DFT results

Y₂RuPt₃Si₄ (P4̄m2); r²SCAN; reflectance at 450 nm 44 %; reflectance at 550 nm 50 %; reflectance at 633 nm 50 %; reflectance at 650 nm 50 %
C₈H₇BrN₂ (P2₁/c); HSE06; calculated electronic band gap 3.81 eV
La₆Sn₃O₂ (I4/mmm); PBEsol+SOC; λ 0.30; relative contribution of the three lowest phonon branches to λ 13 %; superconducting transition temperature 0.00 K; superconducting Tc from anisotropic theory 0.00 K; renormalized Sommerfeld coefficient γ0(1 + λep) 16 mJ/(K² mol of formula units); D(EF) including both spins 0.49 per eV per atom
BiSbS3 (Pnma); r2SCAN and r2SCAN+rVV10; maximum polar-mode LO frequency ωLO 332 1/cm
hexagonal La₂O₃, diffusion of interstitial B, q=+3; RPA+ on r2SCAN's orbitals (remark: The lowest form's or the saddle's largest moves, in the smaller cell and then in HSE06, add up to over 0.8 Å, so HSE06's value is less sure; this method missed its lab check); migration energy within the (0 0 1) plane 1.24 eV
Rb₂AgAlH₆ (I4/mmm); r²SCAN; CBM effective mass 1.70 m₀
Cl (Pbca), at 8 GPa; rVV10 (remark: doubtful: it relaxed to a cell whose proportions differ from the given one's by over 8%); mh* (harmonic average over directions) 1.325 m₀
FeNi₂Cu (I4/mmm); r²SCAN; Fe–Ni nearest-neighbor distance 2.47 angstrom; Ni–Cu nearest-neighbor distance 2.47 angstrom
Mg₂Ir₃Zn₃ (Amm2); r²SCAN; elastic constant C44 51.3 GPa; elastic constant C55 69.5 GPa; elastic constant C66 76.3 GPa
Cd₄Se₃S (Pmn2₁); r2SCAN+rVV10; average QTAIM atomic volume of Cd 21.7 Å3; average QTAIM atomic volume of Se 34.5 Å3; average QTAIM atomic volume of S 30.1 Å3
Fe₃GaTe₂ (P6₃/mmc); r²SCAN (remark: the magnetic order is undecided); largest site-resolved magnetic moment 2.84 Bohr magnetons; saturation magnetization 0.69 T; abs(P(EF)) 13 %; FM stabilisation energy against the most favourable competing order 0.0 meV per magnetic atom [experiment: ordered moment 1.76 μB (for Fe, 2 K, saturation magnetisation), saturation moment per atom 0.8403 μB (single crystal, 3 K, vibrating sample magnetometry)]
juangodoyite Na₂Cu(CO₃)₂; r²SCAN; enthalpy of formation -1.58 eV/atom
RbCuCl₂F (I4/mcm); r2SCAN+U; average spin moment per Cu atom including induced moments 1 Bohr magnetons
Si2(CN2)N2 (Aea2), Si 2p3/2 core level; HSE06; binding energy relative to the valence band maximum 99.58 eV
Ba₂Pd₆GaAs (R3̄m); r²SCAN; principal component of the electric field gradient at the barium site -5.18 ×10²¹ V/m²; Ba-site field-gradient asymmetry parameter 0.00; magnitude of CQ(Ba) 29.6 MHz; max. NQR freq. (Ba) 14.8 MHz; principal component of the electric field gradient at the gallium site -15.8 ×10²¹ V/m²; Ga-site field-gradient asymmetry parameter 0.00
Ca₂NiPt₃As₄ (P4̄m2); r²SCAN; ε″ (interband, 0.5 eV) 72; ε″ (interband, 0.75 eV) 38; ε″ (interband, 1 eV) 32; ε″ (interband, 1.25 eV) 30; ε″ (interband, 1.5 eV) 20; ε″ (interband, 2 eV) 11
TbErGeBr₂ (P3m1); r2SCAN+rVV10; in-plane (ab) electron effective mass 0.22 m₀; c-axis electron effective mass 1.1 m₀
HgZn₂SeTe₂ (C222); PBEsol; volume per atom 25.1 Å3/atom
Cu₂GaAlSe₄ (I4̄2m); r²SCAN; principal component of the electric field gradient at the copper site -1.55 ×10²¹ V/m²; Cu-site field-gradient asymmetry parameter 0.00; magnitude of CQ(Cu) 8.23 MHz; max. NQR freq. (Cu) 4.11 MHz; principal component of the electric field gradient at the gallium site 1.16 ×10²¹ V/m²; Ga-site field-gradient asymmetry parameter 0.00
perovskite DyInO₃; HSE06 (remark: 4f moments left out); net spin moment 0.00 μB per atom
Li₂NiSnO₄ (I4̄m2); HSE06; magnitude of the largest Ni magnetic moment within atomic spheres 1.69 Bohr magnetons
LaCeBr₆ (P6̄); r2SCAN+U; effective hole mass along the crystallographic c axis 12 m₀
Nb₂Ni₂Sn (Cmmm); r²SCAN; elastic constant C44 61.9 GPa; elastic constant C55 62.2 GPa; elastic constant C66 92.6 GPa
P42/mnm IrO2(100) on P63/mmc Er(0001); r2SCAN+rVV10; interface separation energy 6.67 J m⁻²; shortest nearest-neighbor distance across the interface 2.05 angstrom; Φ(IrO₂) − Φ(Er) 2.70 eV
La2Ag4Ga3Al (P-4m2); r²SCAN; unscreened free-carrier plasma energy ħω_p 4.91 eV; smallest principal Drude plasma energy ħω_p 4.54 eV; lowest bulk plasmon energy 11.88 eV; −ε′/ε″ (633 nm) 0.50; total solar absorptance of an opaque surface 37 %; daylight transmittance of a 10 nm film 33 %
Zr₂TaSe₆, neutral vacant Ta site (Va_Ta) in a sheet, supercell of 36 atoms; r²SCAN; work function 5.88 eV
HfPd₈Sb₂ (Immm); r²SCAN; reflectance at 450 nm 52 %; reflectance at 550 nm 52 %; reflectance at 633 nm 56 %; reflectance at 650 nm 56 %
Bi2MgO6 (P42/mnm), (201) surface; r²SCAN; γ_surf 1.03 J m⁻²
Ba₃NpO₆ (C2/m); r²SCAN; energy above the convex hull 10 meV per atom; cohesion energy 5.94 eV/atom; ρ 6.74 g cm⁻³; DFT+SOC formation energy -3.219 eV/atom [experiment: Ba3NpO6 (phase not stated): formation enthalpy -3085.6 kJ/mol (single crystal, 298 K)]
CaCoPtGe₂ (I4̄m2); r²SCAN; principal component of the electric field gradient at the germanium site 5.81 ×10²¹ V/m²; magnitude of CQ(Ge) 27.6 MHz; max. NQR freq. (Ge) 4.59 MHz
CrSiS₃ (R3̄); r2SCAN+rVV10; E_exf 20.0 meV Å⁻²
BaLaAgTe₂S (Cmcm); r2SCAN+SOC; S_undoped(600 K) -120 uV/K; S_undoped(900 K) -113 uV/K